{"compound": "Sr₃AsSb", "space_group": "Pmmn", "method": "GW (G0W0 from r²SCAN)", "computed band gap [eV]": 1.67}
{"compound": "C14H20ClIrN2S", "space_group": "P-1", "method": "r²SCAN+rVV10", "electron density of states mass [m_e]": 15, "effective density of conduction states at 300 K [per cm³]": 1.4e+21, "distance to the next conduction band [eV]": 0.01, "hole mass [m_e]": 8.9, "hole density of states mass [m_e]": 7.8, "effective density of valence states at 300 K [per cm³]": 5.5e+20}
{"compound": "Sc₂Ir₂O₇", "space_group": "Fd3̄m", "method": "r2SCAN meta-GGA", "unscreened plasma energy of free electrons [eV]": 1.59, "lowest plasmon [eV]": 1.18, "width of clear window above plasmon [eV]": 0.00, "sunlight absorbed by an opaque piece [%]": 78, "daylight through a 10 nm film [%]": 92, "mean interband ε2 from 800 to 2500 nm": 5.2}
{"compound": "a-Si₀.₆₅Ca₀.₂₄Al₀.₁₁O₀.₉₀₆N₀.₅₃₂", "method": "r²SCAN with HSE06's shift", "remark": "a learned potential made the glass", "computed Tauc gap [eV]": 5.325, "refractive index at 633 nm": 1.766}
{"compound": "ThCdAsN", "space_group": "R3̄m", "method": "r2SCAN meta-GGA", "field gradient Vzz (Th) [×10²¹ V/m²]": 5.95, "field gradient's asymmetry (Th)": 0.00, "quadrupole coupling size (Th) [MHz]": 448, "highest NQR line (Th) [MHz]": 134, "field gradient Vzz (Cd) [×10²¹ V/m²]": 7.18, "field gradient's asymmetry (Cd)": 0.00}
{"compound": "CaPdPt₂O₆", "space_group": "Cmmm", "method": "r²SCAN+SOC", "valence spin splitting [meV]": 0.00, "valence spin splitting coefficient α [eV Å]": 0.00, "conduction spin splitting [meV]": 0.00, "conduction spin splitting coefficient α [eV Å]": 0.00}
{"compound": "Cu₂Ru₃O₈", "space_group": "C2/m", "method": "r2SCAN meta-GGA", "net moment [μB per atom]": 0.00}
{"compound": "CmCu₂P₂", "space_group": "P3̄m1", "method": "r2SCAN meta-GGA", "nearest neighbours (Cu–P) [Å]": 2.35, "nearest neighbours (Cm–P) [Å]": 2.85}
{"compound": "Co₂AlGe", "space_group": "P4/mmm", "system": "on the lattice of Co2AlSi", "method": "HSE06 hybrid DFT", "density of states within about 0.2 eV of the Fermi level [states/eV per atom]": 0.186, "spin polarisation near the Fermi level [%]": 23.50, "largest spin moment on one atom [μB]": 0.917}
{"compound": "gallium nitride (GaN)", "system": "Sc-O pair (Sc_{Ga}–O_{N})", "method": "HSE06 hybrid DFT", "binding energy (positive if they attract) (O_N(+1) + Sc_Ga(0) → O_N–Sc_Ga(+1)) [eV]": 0.35}
{"compound": "AuNb₂S₄", "space_group": "P3m1", "method": "r²SCAN+rVV10", "interband ε2 (3 eV)": 14, "interband ε2 (5 eV)": 13}
{"compound": "BaCuCoF₆", "space_group": "C2", "method": "HSE06 hybrid DFT", "net moment [μB per atom]": 0.44}
{"compound": "Rb₂ZnGeTe₄", "space_group": "I4̄2m", "method": "HSE06 hybrid DFT", "volume [Å³ per atom]": 35.2}
{"compound": "Ir5Pd", "space_group": "Cmmm", "method": "r2SCAN meta-GGA", "field gradient Vzz (Pd) [×10²¹ V/m²]": 0.55, "quadrupole coupling size (Pd) [MHz]": 8.72, "highest NQR line (Pd) [MHz]": 2.59}
{"compound": "Ta₃Cr₂Ru", "space_group": "P4/mmm", "method": "r2SCAN meta-GGA", "permittivity at 633 nm (ε1)": 11, "permittivity at 633 nm (ε2)": 29}
{"compound": "4H-zinc sulfide", "system": "temperature: 300", "method": "r2SCAN meta-GGA", "lattice thermal conductivity in its best direction at 300 K by the Boltzmann equation in r2SCAN [W/(m K)]": 31.51, "mean lattice thermal conductivity with one isotope of each element at 300 K by the Boltzmann equation in r2SCAN [W/(m K)]": 33.64, "share of the heat-carrying phonons' scattering that is by four-phonon collisions at 300 K by the Boltzmann equation in r2SCAN [%]": 17.6, "free path beyond which half of the heat is carried at 300 K by the Boltzmann equation in r2SCAN [nm]": 332.1, "lattice thermal conductivity along a at 300 K by the Boltzmann equation in r2SCAN [W/(m K)]": 31.51, "lattice thermal conductivity along b at 300 K by the Boltzmann equation in r2SCAN [W/(m K)]": 31.51, "experiment": "ZnS (wurtzite, P63mc): thermal conductivity = 27 W/(m K) (in the basal plane)"}
{"compound": "tetragonal GeO₂(101) with a Mg₄Ta₂O₉(0001) overlayer", "method": "r²SCAN+rVV10", "shortest distance across [Å]": 2.03}
{"compound": "CaGa2O4", "space_group": "P21", "system": "(10-1) surface", "method": "r²SCAN+rVV10", "surface energy [J/m²]": 1.24}
{"compound": "LiSAF (LiSrAlF₆)", "space_group": "P3̄1c", "method": "BLYP", "isotropic shear modulus [GPa]": 29.2, "isotropic Young's modulus [GPa]": 74.8, "isotropic Poisson's ratio": 0.279, "elastic constant C11 [GPa]": 93.0, "elastic constant C12 [GPa]": 33.4, "elastic constant C13 [GPa]": 40.2, "experiment": "Young's modulus = 109 GPa (trigonal, 300 K)"}
{"compound": "Sc₂TaPt₉", "space_group": "P4/mmm", "method": "r2SCAN meta-GGA", "permittivity at 633 nm (ε1)": 21, "permittivity at 633 nm (ε2)": 29}
{"compound": "LiGaSiO4", "space_group": "Pna21", "method": "r2SCAN meta-GGA", "remark": "signs depend on the cell's orientation", "electrons' part of the Pockels coefficient (r33) [pm/V]": -0.15, "electrons' part of the Pockels coefficient (r23) [pm/V]": 0.16, "electrons' part of the Pockels coefficient (r13) [pm/V]": 0.09, "electrons' part of the Pockels coefficient (r42) [pm/V]": 0.16, "electrons' part of the Pockels coefficient (r51) [pm/V]": 0.09}
{"compound": "RbAgTe", "space_group": "P4/nmm", "method": "TPSSh", "computed band gap [eV]": 1.53}
{"compound": "Li₃CrO₄Cl", "space_group": "P4/nmm", "method": "r2SCAN meta-GGA", "field gradient Vzz (Cr) [×10²¹ V/m²]": -2.19, "field gradient's asymmetry (Cr)": 0.00, "quadrupole coupling size (Cr) [MHz]": 7.96, "highest NQR line (Cr) [MHz]": 3.98, "field gradient Vzz (Cl) [×10²¹ V/m²]": -1.38, "field gradient's asymmetry (Cl)": 0.00}
{"compound": "CsRbAs3", "space_group": "Fmmm", "system": "Sr substituting for Cs, 1 in 6", "method": "optB88-vdW", "remark": "doubtful: it includes the strain energy of another functional's geometry", "substitution energy [eV]": 0.30}
{"compound": "InB₃O₆", "space_group": "R3", "method": "r2SCAN meta-GGA", "shear modulus [GPa]": 66, "Young's modulus [GPa]": 170}
{"compound": "BiInNbTe₅", "space_group": "P1̄", "method": "r²SCAN+rVV10", "remark": "the magnetic order is undecided", "largest atomic moment [μB]": 0.66, "magnetisation [T]": 0.04, "size of the spin polarisation at Fermi level [%]": 45, "lead of parallel spins over the best other order [meV per magnetic atom]": 0.0}
{"compound": "a-(Nb₂O₅)₀.₂₄₂(SiO₂)₀.₄₆(GeO₂)₀.₂₉₈", "method": "r²SCAN+rVV10", "remark": "a learned potential made the glass", "density [g/cm³]": 3.245, "Young's modulus [GPa]": 54.511, "mean coordination of the cations": 4.503, "mean bond length [Å]": 1.788, "formation energy [eV/atom]": -2.605}
{"compound": "C₁₆H₂₈Cu₄I₄N₄O₂S₂", "space_group": "P1̄", "method": "r²SCAN+rVV10", "electron mass within layers [m_e]": 1.9, "electron density of states mass [m_e]": 3.0, "effective density of conduction states at 300 K [per cm³]": 1.3e+20, "distance to the next conduction band [eV]": 0.11, "hole mass [m_e]": 8.3, "hole mass within layers [m_e]": 6.0}
{"compound": "Rb₂ZrH₆", "space_group": "Ama2", "method": "r2SCAN meta-GGA", "energy above hull [meV/atom]": 0.0, "cohesive energy [eV/atom]": 2.74, "density [g/cm³]": 3.39}
{"compound": "HoPdGa", "space_group": "Pnma", "method": "r2SCAN meta-GGA", "mean Bader basin volume (Ho) [Å³]": 16.3, "mean Bader basin volume (Pd) [Å³]": 23.3, "mean Bader basin volume (Ga) [Å³]": 17.9}
{"compound": "Cu(001) coating on Ta-terminated ε-TaN-structured TaN(0001)", "method": "r²SCAN+rVV10", "work of separation [J/m²]": 4.63, "work of adhesion (at most twice the metal's surface energy) [J/m²]": 4.04, "contact angle [degrees]": 0, "spacing [Å]": 1.99}
{"compound": "SO3", "space_group": "P21/c", "method": "r²SCAN+D3(BJ)", "lattice constant a [Å]": 6.098, "lattice constant b [Å]": 4.045, "lattice constant c [Å]": 8.959, "density [g/cm³]": 2.560, "mean distance to the nearest neighbour [Å]": 1.463, "β of the conventional cell [°]": 110.0, "experiment": "a = 6.2, b = 4.06, c = 9.31 Å (X-ray diffraction, on the paper's own axes), density = 2.42 g/cm³ (asbestos-like form)"}